formula; symmetry; functional; V/N [A^3/atom]; measured
Rh2MnAl; P4/mmm; r2SCAN meta-GGA; 13.6; -
Ga4NP2As; P-4m2; DFT (PBEsol); 18.1; -
dhcp copper; -; r2SCAN meta-GGA; 11.5; Cu (Fm-3m): volume = 11.58 Å³/atom (diffraction)
Ac3P2S; Immm; r2SCAN meta-GGA; 30.4; -